With GGA-PBEsol, we obtain for tetragonal ordered Al0.5In0.5P in P-4m2 a polycrystalline shear wave velocity of 3.205 km s⁻¹ and a Debye characteristic temperature from elastic data of 375.6 K.
Calculations on rhombohedral Mg2 O6 Si1 Ti1 in R3 with DFT-LDA yield a polycrystalline shear wave velocity of 5.208 km s⁻¹ and a Debye characteristic temperature from elastic data of 822.9 K.
Calculations on cubic Lu3 Pt4 Sb4 Y1 in P-43m with GGA-PBEsol yield a polycrystalline shear wave velocity of 2.164 km s⁻¹ and a Debye characteristic temperature from elastic data of 254.4 K.
Calculations on tetragonal Al2 B1 In1 N4 in P-42m with GGA-PBEsol yield a polycrystalline shear wave velocity of 4.952 km s⁻¹ and a Debye characteristic temperature from elastic data of 755.7 K.
Calculations on monoclinic ordered Mg0.75Cd0.25Te in Cm with PET-OMAD-S (machine-learned potential) yield a polycrystalline shear wave velocity of 1.647 km s⁻¹ and a Debye characteristic temperature from elastic data of 171.0 K.
Calculations on rhombohedral Li1 N2 Na1 O6 in R-3 with GGA-PBEsol yield a polycrystalline shear wave velocity of 2.894 km s⁻¹ and a Debye characteristic temperature from elastic data of 433.6 K.
Calculations on L12 trititanium aluminide with PET-OMAD-S (machine-learned potential) yield a polycrystalline shear wave velocity of 3.194 km s⁻¹ and a Debye characteristic temperature from elastic data of 421.2 K. In the lab, Ti3Al (P63/mmc) shows a Debye temperature of 495 K (polycrystal, calorimetric, specific heat).
Calculations on tetragonal ordered Sr0.5Ca0.5S in P4/mmm with PET-OMAD-S (machine-learned potential) yield a polycrystalline shear wave velocity of 3.320 km s⁻¹ and a Debye characteristic temperature from elastic data of 376.8 K.